| crystal | symmetry | system | functional | remark | result | measured |
|---|---|---|---|---|---|---|
| Ba2CuO2Cl | R-3m | +1.5% uniaxial strain parallel to [0001] | DFT-PBEsol | doubtful | lattice parameter a 4.213 Å | unstrained Ba2CuO2Cl (R-3m): a = 4.264, c = 28.57 Å (X-ray diffraction) |
| Sn2HfGeN4 | Cm | - | DFT-PBEsol | - | lattice parameter a 9.404 Å; unit cell dimension b 5.808 Å; c-axis lattice parameter 5.292 Å; density ρ 7.448 g cm⁻³; ⟨d_NN⟩ 1.982 Å; cell angle beta (conventional cell) 122.9 degrees | - |
| fluorite-type strontium dichloride | Fm-3m | - | DFT-PBEsol | - | lattice parameter a 6.916 Å; density ρ 3.182 g cm⁻³; ⟨d_NN⟩ 2.995 Å; mean nearest-neighbour (NN) distance of chlorine for a coordination number of 4 2.995 Å | a = 7 Å (cubic), density = 3.05 g/cm³ (288 to 298 K) |
| Au5Sn | R32 | +0.8% uniaxial strain parallel to [0001] | DFT-PBEsol | - | lattice parameter a 5.053 Å; c-axis lattice parameter 14.59 Å; density ρ 17.04 g cm⁻³; ⟨d_NN⟩ 2.895 Å; d_min(Sn–first shell) 2.918 Å; largest Sn–ligand distance in the first coordination shell 2.965 Å | unstrained Au5Sn (ζ', hcp, R32): density = 17.08 g/cm³; unstrained Au5Sn (R32): a = 5.092, c = 14.333 Å (diffraction) |
| MgCd3Zn4O8 | P3m1 | +1% uniaxial strain parallel to [0001] | DFT-PBE | - | lattice parameter a 3.385 Å; c-axis lattice parameter 22.66 Å; density ρ 5.547 g cm⁻³; ⟨d_NN⟩ 2.033 Å; d_min(Cd–first shell) 2.185 Å; largest Cd–ligand distance in the first coordination shell 2.244 Å | - |
| w-boron nitride | P63mc | - | DFT-PBEsol | - | lattice parameter a 2.542 Å; c-axis lattice parameter 4.205 Å; density ρ 3.501 g cm⁻³; ⟨d_NN⟩ 1.560 Å; mean nearest-neighbour (NN) distance of boron for a coordination number of 4 1.564 Å | a = 2.55 Å (wurtzite, 300 K), density = 3.487 g/cm³ (wurtzite) |
| Ta3NbC4 | I4/mmm | - | DFT-PBEsol | - | lattice parameter a 4.443 Å; c-axis lattice parameter 8.883 Å; density ρ 12.95 g cm⁻³; ⟨d_NN⟩ 2.216 Å | - |
| InAlN2 | R3m | -3% (0001) biaxial strain | DFT-PBEsol | - | lattice parameter a 3.202 Å; c-axis lattice parameter 16.66 Å; density ρ 5.718 g cm⁻³; ⟨d_NN⟩ 1.932 Å; d_min(N–first shell) 1.854 Å; largest N–ligand distance in the first coordination shell 2.162 Å | - |
| half-Heusler lithium zinc arsenide | - | - | DFT-PBEsol | - | lattice parameter a 5.888 Å; density ρ 4.792 g cm⁻³; ⟨d_NN⟩ 2.549 Å; d_min(Zn–first shell) 2.549 Å; largest Zn–ligand distance in the first coordination shell 2.549 Å | a = 5.91 Å (C1), density = 4.58 g/cm³ (zincblende) |
| TaMoS3Te | P3m1 | Bi on the Ta site (Bi_Ta), sublattice concentration 1/4 | PBE+D3(BJ) | - | lattice parameter a 3.391 Å; c-axis lattice parameter 12.30 Å; average of the 6 shortest interatomic distances from the doping site 2.694 Å; relative variation of the volume per atom 4.716 % | - |
| kotulskite (PdTe) | P63/mmc | - | DFT-PBEsol | - | lattice parameter a 4.158 Å; c-axis lattice parameter 5.612 Å; density ρ 9.248 g cm⁻³; ⟨d_NN⟩ 2.781 Å | a = 4.152, c = 5.672 Å (diffraction), density = 9.18 g/cm³ (kotulskite, nickeline type) |
| 2H-SiC | P63mc | at 6 GPa | DFT-PBEsol | - | lattice parameter a 3.055 Å; c-axis lattice parameter 5.014 Å; density ρ 3.285 g cm⁻³; ⟨d_NN⟩ 1.871 Å; d_min(Si–first shell) 1.871 Å; largest Si–ligand distance in the first coordination shell 1.884 Å | SiC (2H wurtzite, P63mc) at ambient pressure: density = 3.2 g/cm³ (single crystal, X-ray density, X-ray diffraction); SiC (2H, P63mc) at ambient pressure: a = 3.08 Å (approximate value) |
| MoTeO6 | Pmn21 | - | rev-vdW-DF2 | - | lattice parameter a 3.779 Å; unit cell dimension b 13.55 Å; c-axis lattice parameter 3.809 Å; density ρ 5.440 g cm⁻³; ⟨d_NN⟩ 1.844 Å; d_min(Te–first shell) 1.831 Å | - |
| rock-salt MgSe | Fm-3m | at 4.5 GPa | DFT-PBEsol | - | lattice parameter a 5.340 Å; density ρ 4.505 g cm⁻³; ⟨d_NN⟩ 2.670 Å; d_min(Mg–first shell) 2.670 Å; largest Mg–ligand distance in the first coordination shell 2.670 Å; relative volume variation -5.907 % | MgSe (rock salt, Fm-3m) at ambient pressure: a = 5.46 Å (300 K, X-ray diffraction), density = 4.2 g/cm³ |
| marcasite-type RuAs2 | Pnnm | - | DFT-PBEsol | - | lattice parameter a 5.431 Å; unit cell dimension b 6.171 Å; c-axis lattice parameter 2.967 Å; density ρ 8.380 g cm⁻³; ⟨d_NN⟩ 2.435 Å | a = 5.41, b = 6.17 Å (on the paper's own axes), density = 8.25 g/cm³ (anduoite (marcasite type)) |
| BeCdSSe | P3m1 | -1.5% (0001) biaxial strain | DFT-PBEsol | - | lattice parameter a 3.740 Å; c-axis lattice parameter 6.632 Å; density ρ 4.804 g cm⁻³; ⟨d_NN⟩ 2.275 Å; d_min(Se–first shell) 2.192 Å; largest Se–ligand distance in the first coordination shell 2.192 Å | - |
| marcasite FeS2 | Pnnm | - | DFT-PBEsol | - | lattice parameter a 4.370 Å; unit cell dimension b 5.338 Å; c-axis lattice parameter 3.346 Å; density ρ 5.103 g cm⁻³; ⟨d_NN⟩ 2.195 Å; d_min(Fe–first shell) 2.195 Å | a = 4.445, b = 5.425, c = 3.386 Å (diffraction, on the paper's own axes), density = 4.85 g/cm³ (marcasite) |
| Os | P63/mmc | -1.6% biaxial strain in the (0001) plane | DFT-PBEsol | - | lattice parameter a 2.684 Å; c-axis lattice parameter 4.341 Å; density ρ 23.32 g cm⁻³; ⟨d_NN⟩ 2.667 Å; d_min(Os–first shell) 2.667 Å; largest Os–ligand distance in the first coordination shell 2.684 Å | unstrained Os (hcp, P63/mmc): a = 2.735, c = 4.319 Å (293 K), density = 22.59 g/cm³ |
| MnZnO2 | P3m1 | FM ordering | DFT-PBEsol | - | lattice parameter a 3.289 Å; c-axis lattice parameter 5.329 Å; density ρ 5.065 g cm⁻³; ⟨d_NN⟩ 1.993 Å | - |
| Hf4ZrSe10 | P-3m1 | +2.4% biaxial strain in the (0001) plane | PBE+D3(BJ) | - | lattice parameter a 3.812 Å; c-axis lattice parameter 30.04 Å; density ρ 7.008 g cm⁻³; ⟨d_NN⟩ 2.689 Å; d_min(Hf–first shell) 2.686 Å; largest Hf–ligand distance in the first coordination shell 2.687 Å | - |
| rock-salt TiC | Fm-3m | - | DFT-PBEsol | - | lattice parameter a 4.293 Å; density ρ 5.027 g cm⁻³; ⟨d_NN⟩ 2.146 Å; mean nearest-neighbour (NN) distance of carbon for a coordination number of 6 2.146 Å | a = 4.329 Å (NaCl (B1) type, stoichiometric composition), density = 4.93 g/cm³ (cubic, 293 K) |
| Hf5C2N3 | C2/m | - | DFT-PBEsol | - | lattice parameter a 5.575 Å; unit cell dimension b 3.219 Å; c-axis lattice parameter 13.24 Å | - |
| layered lithium niobite | - | 8 GPa | DFT-PBEsol | - | lattice parameter a 2.860 Å; c-axis lattice parameter 10.14 Å; density ρ 6.093 g cm⁻³; ⟨d_NN⟩ 2.068 Å; d_min(O–first shell) 2.054 Å; largest O–ligand distance in the first coordination shell 2.110 Å | LiNbO2 (hexagonal, P63/mmc) at ambient pressure: a = 2.906, c = 10.447 Å (X-ray powder diffraction) |
| delafossite copper indium oxide | - | 3 GPa | DFT-PBEsol | - | lattice parameter a 3.262 Å; c-axis lattice parameter 17.24 Å; density ρ 6.593 g cm⁻³; ⟨d_NN⟩ 1.901 Å; d_min(In–first shell) 2.161 Å; largest In–ligand distance in the first coordination shell 2.161 Å | CuInO2 (3-layer polytype, R-3m) at ambient pressure: a = 3.29, c = 17.39 Å (powder) |
| Pd2Ni2SiGe3 | Pm | -3% (001) biaxial strain | DFT-PBEsol | - | lattice parameter a 5.320 Å; unit cell dimension b 3.381 Å; c-axis lattice parameter 6.183 Å; density ρ 8.604 g cm⁻³; ⟨d_NN⟩ 2.371 Å; d_min(Ge–first shell) 2.380 Å | - |
| CoPtNi2Si4 | Pm | +1.2% biaxial strain in the (001) plane | DFT-r2SCAN | - | lattice parameter a 5.242 Å; unit cell dimension b 3.408 Å; c-axis lattice parameter 5.726 Å; density ρ 7.852 g cm⁻³; ⟨d_NN⟩ 2.302 Å; d_min(Co–first shell) 2.289 Å | - |
| L12 AuCu3 | - | - | DFT-PBEsol | - | lattice parameter a 3.715 Å; density ρ 12.55 g cm⁻³; ⟨d_NN⟩ 2.627 Å; mean nearest-neighbour (NN) distance of gold for a coordination number of 12 2.627 Å | a = 3.75 Å (L1_2) |
| wurtzite CdSe | P63mc | at 4 GPa | DFT-PBEsol | - | lattice parameter a 4.212 Å; c-axis lattice parameter 6.888 Å; density ρ 6.007 g cm⁻³; ⟨d_NN⟩ 2.580 Å; d_min(Se–first shell) 2.580 Å; largest Se–ligand distance in the first coordination shell 2.583 Å | CdSe (hexagonal 6mm, P63mc) at ambient pressure: density = 5684 kg/m³, or 5.684 g/cm³; CdSe (wurtzite, P63mc) at ambient pressure: a = 4.298, c = 7.002 Å (298 K, X-ray diffraction) |
| HfZr3O8 | Pmm2 | Y substituting for Zr (site 2 of 2), 1 in 12 | DFT-PBE | - | lattice parameter a 3.644 Å; unit cell dimension b 7.269 Å; c-axis lattice parameter 5.265 Å; average of the 4 shortest interatomic distances from the doping site 2.248 Å; relative variation of the volume per atom 0.968 % | - |
| zinc blende beryllium monosulfide | - | -3% uniaxial strain parallel to [111] | DFT-PBEsol | - | lattice parameter a 4.807 Å; density ρ 2.459 g cm⁻³; ⟨d_NN⟩ 2.058 Å; d_min(S–first shell) 2.058 Å; largest S–ligand distance in the first coordination shell 2.089 Å; mean strain normal to the load axis 0.550 % | unstrained BeS (ZnS type, F-43m): density = 2.36 g/cm³; unstrained BeS (sphalerite, F-43m): a = 4.86 Å (powder) |
| rock-salt PbSe | Fm-3m | - | DFT-PBEsol | - | lattice parameter a 6.097 Å; density ρ 8.388 g cm⁻³; ⟨d_NN⟩ 3.048 Å; d_min(Pb–first shell) 3.048 Å; largest Pb–ligand distance in the first coordination shell 3.048 Å | a = 6.124 Å (cubic, 299 K), density = 8.1 g/cm³ (clausthalite, 288 K) |
| Nb2Se5 | I4/mmm | 2 GPa | DFT-PBEsol | - | lattice parameter a 6.755 Å; c-axis lattice parameter 11.39 Å; density ρ 3.709 g cm⁻³; ⟨d_NN⟩ 2.400 Å; d_min(Se–first shell) 2.346 Å; largest Se–ligand distance in the first coordination shell 2.441 Å | - |